Simulation summary

crystal	symmetry	case	theory	remark	result	measured
PtLa₄Te₂S	P2/m, no. 10	-	r²SCAN+rVV10	-	stiffness matrix element C44 39.6 GPa; stiffness matrix element C55 39.2 GPa; stiffness matrix element C66 23.5 GPa; stiffness matrix element C15 -10.8 GPa; stiffness matrix element C25 17.4 GPa; stiffness matrix element C35 2.4 GPa	-
P-3m1 SnSe2(0001) on P-3m1 MgBr2(0001), fit 2	-	-	r²SCAN+rVV10 with HSE06 band edges	-	hole barrier from the film into the substrate 1.49 eV; electron barrier from the substrate into the film -2.70 eV	-
ZnRh₈Y₃	R3m, no. 160	-	r2SCAN meta-GGA	-	electric field gradient Vzz at Zn -1.30 ×10²¹ V/m²; EFG asymmetry parameter η at the Zn site 0.00; magnitude of e²qQ/h at the Zn site 3.82 MHz; position of the highest-frequency peak in the zinc NQR spectrum 1.15 MHz	-
TiN (001) on top of Ta₂O₅ (100) (B-type pentoxide structure)	-	-	r²SCAN+rVV10 with HSE06 band edges	-	Schottky barrier to the conduction band 0.433 eV	-
AlMn₃LaN₄	P2₁/c, no. 14	-	r2SCAN meta-GGA	-	formation energy per atom -0.87 eV per atom	-
ZnMgSi₂P₄	I4̄, no. 82	-	LAK	-	average volume per atom 20.2 Å³ per atom	-
AlGaTe₃	Cc, no. 9	-	derived from HSE06, and from the study of doping limits (r²SCAN+rVV10, against HSE06's band edges)	-	width of the Fermi-level window between the doping limits 1.55 eV	-
K2Cu3RuF12	C2	-	r2SCAN meta-GGA	-	density of states effective mass for electrons 14 mₑ; Nc at 300 K 1.4e+21 cm⁻³; energy of the next same-spin conduction band above the lowest conduction band 0.00 eV; hole effective mass 36 mₑ; mh* (DOS) 13 mₑ; Nv at 300 K 1.2e+21 cm⁻³	-
Al₃B₂As₅	Imm2, no. 44	-	PBE0	-	average volume per atom 18.8 Å³ per atom	-
AuBaSb	P6̄m2, no. 187	-	r²SCAN+rVV10	-	average volume per atom 30.8 Å³ per atom	AuBaSb (P63/mmc): volume 30.26 Å³/atom (293 K, diffraction)
Ru₅V₂P	Pbam, no. 55	-	r2SCAN meta-GGA	-	bulk modulus 291 GPa	-
BaSi₇N₁₀	Pc, no. 7	-	r2SCAN meta-GGA	-	stiffness matrix element C11 320 GPa; stiffness matrix element C12 136 GPa; stiffness matrix element C13 87.3 GPa; stiffness matrix element C22 323 GPa; stiffness matrix element C23 75.9 GPa; stiffness matrix element C33 357 GPa	-
Cr2C	P-31m	-	r2SCAN meta-GGA	-	solar-weighted absorptance of an optically thick sample 42 %; VLT (10 nm film) 16 %; average interband dielectric loss factor ε″ over the 800–2500 nm band 38	-
CdTe	-	Oᵢ migration, neutral charge state	HSE06 hybrid DFT	this method missed its lab check	migration energy barrier for 3D percolation 1.06 eV	-
AlBa₂S₄	P1̄, no. 2	-	r²SCAN+rVV10	-	electron m* (∥ a) 0.33 mₑ; effective electron mass along a direction 6° from [010] 7.0 mₑ; electron effective mass at 6° from c* 12 mₑ	-
Y3NbO7	P-1	(210) surface, ending in 2 O over O, O, 2 O and O, from the bulk band edges	r2SCAN meta-GGA	-	surface electron affinity χ 3.10 eV	-
Ba2PN3	P-1	holes	r²SCAN+SOC	-	maximum PF/τ at 300 K 17 ×10¹⁰ W/(m K² s); maximum PF/τ at 600 K 23 ×10¹⁰ W/(m K² s); maximum PF/τ at 900 K 22 ×10¹⁰ W/(m K² s)	-
PtRb₂Cl₆	Fm3̄m, no. 225	Hᵢ defect	r²SCAN+rVV10 with HSE06 band edges	-	0–0 transition energy for hole capture starting from charge state 0 1.36 eV; Franck-Condon shift dFC for capture of a hole by a center of charge 0 0.74 eV; average phonon energy for hole capture in charge state 0 47 meV; classical barrier ΔEb for non-radiative hole capture in the 0 charge state 0.13 eV; vertical emission energy for radiative hole capture by the 0 state 0.62 eV; spectral width of the emission at T = 300 K (h⁺ capture, initial q = 0) 0.52 eV	-
CaVO2	R-3m	-	r²SCAN+U	-	elastic shear modulus 98 GPa; Young's modulus of elasticity 240 GPa	-
BaCa2(CO3)2F2	Cmcm	(100) surface, ending in CaO over 2 O, from the bulk band edges	HSE06 hybrid DFT	-	VBM depth below vacuum 6.41 eV	-
SnSi₂Ge₂O₉	C2, no. 5	-	HISS	-	calculated band-gap energy 5.09 eV	-
MgCrF4	C2/c	-	r²SCAN+U	-	cv at 298 K 0.812 J g⁻¹ K⁻¹	-
VHfSi₂O₇	C2, no. 5	-	r²SCAN+U	-	Bader partial charge averaged over Hf sites 2.78 e; Bader partial charge averaged over V sites 1.58 e; Bader partial charge averaged over Si sites 3.34 e; Bader partial charge averaged over O sites -1.58 e	-
CaNi5Sn	Pnma	119Sn Mössbauer spectrum	r2SCAN meta-GGA	-	Sn Mössbauer isomer shift with respect to CaSnO₃ or SnO₂ 1.54 mm/s; Sn Mössbauer ΔEQ 0.62 mm/s; electric field gradient Vzz at Sn -6.81 ×10²¹ V/m²; EFG asymmetry parameter η at the Sn site 0.80	-
Ga₂SiSe	I4̄2d, no. 122	Pm_Ga defect	r²SCAN with HSE06 band edges	-	free-to-bound emission linewidth at 300 K (electron capture in charge state +2) 0.31 eV	-
LiNbO3-type TiMgO₃	R3c, no. 161	Gd_Mg defect	r²SCAN with HSE06 band edges	further charges may be stable	spectral width of the emission at T = 300 K (h⁺ capture, initial q = 0) 0.64 eV	-
Ag₄SrBa₃	Pm, no. 6	-	r2SCAN meta-GGA	-	D(EF) 0.66 per eV per atom	-
film of SiO₂ (001) [I4̄2d] on fcc Cu (100)	-	-	r²SCAN+rVV10	this method missed its lab check	zero-frequency relative permittivity of the film's bulk crystal in the out-of-plane direction 4.02; bulk high-frequency dielectric constant of the film material along the film normal 2.21	-
ZrHf₂C₃	Pnma, no. 62	-	r2SCAN meta-GGA	-	Bader partial charge averaged over Hf sites 2.06 e; Bader partial charge averaged over Zr sites 2.01 e; Bader partial charge averaged over C sites -2.04 e	-
IrNi2MgB	P4/mmm	-	DFT (PBEsol)	-	lowest zone-center optical phonon frequency (negative if imaginary) 90.19 1/cm	-
Zn₂CuIr	I4/mmm, no. 139	-	r2SCAN meta-GGA	-	DOS(EF) (with SOC) 0.27 per eV per atom; binding energy per atom relative to free atoms (SOC included) 3.50 eV per atom	-
Cd₄ZnBeSe₆	Cm, no. 8	-	DFT (PBEsol)	-	average volume per atom 24.8 Å³ per atom	-